Calculated properties

* tetragonal Cu4TiS4 (I-42m): r²SCAN+rVV10 static permittivity 10.1
* tetragonal TlInTe2 (I4/mcm): r²SCAN+rVV10 static permittivity 30.1
* MgCdSSe (P3m1): PBE static permittivity 8.7
* monoclinic ThOBr2 (P2_1/m): r2SCAN static permittivity 10.1
* corundum-type In2O3 (R-3c), +3% shear strain between [1-100] and [0001]: PBEsol (remark: doubtful) static permittivity 13.3
* orthorhombic BiCu2SbSe4 (Pmn2_1): r2SCAN static permittivity 14.3
* CsCl-type CsI: PBEsol static permittivity 7.7; vs experimental value: static permittivity 6.31
* PbSb2O6-type SrSb2O6 (P-31m): PBEsol static permittivity 9.2
* α-quartz-type CO2, 2.5 GPa: PBEsol static permittivity 8.2; vs experimental value: CO2 (Pa-3) at ambient pressure: static permittivity 2.12 (polycrystal, 96% dense, time-domain reflectometry)
* rhombohedral RbSbTe2 (R-3m): r²SCAN+rVV10 static permittivity 46.7
* hexagonal Li3Sb (P63/mmc): PBEsol static permittivity 12.3
* rhombohedral NaBiSn2Te4 (R-3m): r²SCAN+rVV10 static permittivity 76.7
* PbFCl-type ZrOS, +1% axial strain in the [110] direction: PBEsol (remark: doubtful) static permittivity 21.7
* trigonal ScLuO3 (P3m1), under biaxial strain of +2.4% in the (0001) plane: PBEsol static permittivity 23.8
* monoclinic Mg(HCO2)2 (P2_1/c): r2SCAN static permittivity 4.9
* trigonal Na2PdC2 (P-3m1), under biaxial strain of +1.2% in the (0001) plane: PBEsol (remark: doubtful) static permittivity 12.8